Simulation summary

Crystal & Space group & System & Theory & Calculated band gap [eV] & experimental value \\
\hline
Ta5In3 & Cmmm & - & r²SCAN+SOC & 0.0 & - \\
RbSiS3 & P-1 & - & r²SCAN+rVV10 & 2.6 & - \\
TaNbMoMn & P4mm & (110) surface, 13.2 Å film & r²SCAN+rVV10 & 0.0 & - \\
La3YO6 & P-3m1 & - & HSE06 & 5.0 & - \\
kesterite BeCu2SnSe4 & - & - & DD-RSH-CAM & 1.6 & - \\
RbCrF6 & R-3 & - & r²SCAN+SOC & 0.4 & - \\
Li2LaTcN4 & Pmn21 & - & HSE06 & 2.9 & - \\
Pb2ZnO2BrCl & Cm & - & DD-r²SCANH & 4.0 & - \\
CuFeBr2Cl2 & P1 & - & HSE06 & 2.1 & - \\
Hf2TiC2 & R-3m & - & HSEsol & 0.0 & - \\
RuSi2 & Fm-3m & - & LDA & 0.0 & - \\
wolframite-type GaTaO4 & P2/c & +0.5% uniaxial strain along [100] & PBEsol & 3.5 & unstrained GaTaO4 (P2/c): band gap 4.61 eV (powder, diffuse reflectance) \\
NaB3O5 & Pna21 & - & r2SCAN & 6.8 & - \\
Mg3(PO4)2 & P21/c & - & DD-r²SCANH & 9.1 & - \\
Rb3SbSe4 & Pnma & - & HSE06 & 2.4 & - \\
Ca2MgBe6Al3P9 & P63 & - & HSE06 & 1.3 & - \\
Pd2InSn & P4/mmm & - & HSE06 & 0.0 & - \\
Nb4MoSe2S2 & C2/m & - & r2SCAN & 0.0 & - \\
PbP2N4 & P63 & - & HSE06 & 4.0 & - \\
Gd2WO6 & P2/c & - & HSE06 & 4.7 & - \\
VMo2PtTe8 & P2/m & - & LDA (VWN) & 0.0 & - \\
inverse spinel MgIn2S4 & Imma & - & RPBE & 0.8 & - \\
CuHg2AlSe4 & I-4 & - & r2SCAN & 0.1 & - \\
VCrCoGa & F-43m & - & HSE06 & 0.0 & - \\